Computed values

rhombohedral Bi2Ge3Te6 (R3m) by r²SCAN+rVV10 -> vibrational entropy at 50 K 103 J/(mol K), vibrational entropy at 100 K 240 J/(mol K), vibrational entropy at 200 K 414 J/(mol K), vibrational entropy at 298 K 519 J/(mol K), vibrational entropy at 600 K 710 J/(mol K), vibrational entropy at 1000 K 849 J/(mol K) [experiment: standard entropy 553.7 J/(mol K) (powder, 298 K, EMF of concentration cells)]
Sr2MnN3 (P-1) by r2SCAN -> vibrational entropy at 50 K 10.8 J/(mol K), vibrational entropy at 100 K 40.2 J/(mol K), vibrational entropy at 200 K 95.4 J/(mol K), vibrational entropy at 298 K 138.6 J/(mol K), vibrational entropy at 600 K 229.8 J/(mol K), vibrational entropy at 1000 K 303.0 J/(mol K)